Simulation summary

Formula & Space group & Case & Functional & Remark & Result & experiment \\
\hline
P4/mmm TiAlN2(001) [rock salt (100)] on R-3m NaHF2(11-20) & - & - & r2SCAN+rVV10 & this method failed a lab check: work of separation & work of separation 1.16 J/m2 & - \\
rock-salt YS & Fm-3m & - & DFT (PBEsol) & - & Poisson's ratio (Voigt–Reuss–Hill average) 0.303; longitudinal sound speed in the polycrystalline material 5.820 km/s; transverse sound velocity v$_t$ of the polycrystalline aggregate 3.095 km/s; Debye temperature (elastic) 377.2 K & Poisson's ratio = 0.284 (NaCl type, polycrystal), longitudinal speed of sound = 5.794 km/s (single crystal, isotropic average of ultrasonic single-crystal elastic constants), transverse speed of sound = 3181 m/s (NaCl type, polycrystal), Debye temperature = 370 K (from elastic constants, calculated from measured sound velocities, sound velocity) \\
MgScCl$_4$ & P-3m1 & - & r2SCAN+rVV10 & - & crystallographic density D$_x$ 2.66 g/cm3; energy above the convex hull of competing phases 6 meV atom⁻¹; cohesive energy per atom 4.11 eV atom⁻¹ & - \\
CaYPtCu & Amm2 & - & DFT (r2SCAN) & - & C44 30.3 GPa; C55 34.2 GPa; C66 31.5 GPa & - \\
YZn$_2$Ga$_2$ & Fmmm & - & DFT (PBEsol) & - & DOS within ~0.4 eV of E$_F$ 0.254 states/eV per atom & - \\
MgNi$_6$Al$_8$ & R-3 & - & DFT (r2SCAN) & - & C11 238 GPa; C12 82.6 GPa; C13 68.2 GPa; C33 299 GPa; C44 89.6 GPa; C14 0.2 GPa & - \\
Sr$_4$BiAsO & I4mm & - & DFT (r2SCAN) & - & enthalpy of formation -1.79 eV atom⁻¹ & - \\
Mg4In3Sn2 & P-1 & - & DFT (r2SCAN) & - & ε′(633 nm) -29; optical dielectric constant (imaginary part, 633 nm) 27 & - \\
tetragonal Cu$_2$CdGeSe$_4$ & - & - & WC & - & volume 22.8 A^3/atom & - \\
KCuTeSe$_3$ & P2$_1$/m & - & r2SCAN+rVV10 & - & density of states at the Fermi energy including spin-orbit interaction 0.15 per eV per atom & - \\
NiAs-type MgTe & P63/mmc & Mg vacancy & hybrid DFT (HSE06) & - & ε(2+/2-) − E$_v$ 0.21 eV; E$_c$ − ε(2+/2-) 1.30 eV & - \\
monoclinic InSe & C2/m & calculated at 300 K & r2SCAN+rVV10 & - & a-axis phonon thermal conductivity κ$_{ph}$ 7.7 W/m·K; κ$_{ph}$ ∥ b 5.8 W/m·K; LTC along the c-axis 2.6 W/m·K & InSe (R3m): thermal conductivity = 0.76 W/(m K) (along c, 295 K, time-domain thermoreflectance); InSe (γ, R3m): thermal conductivity = 8.5 W/(m K) (in the basal plane) \\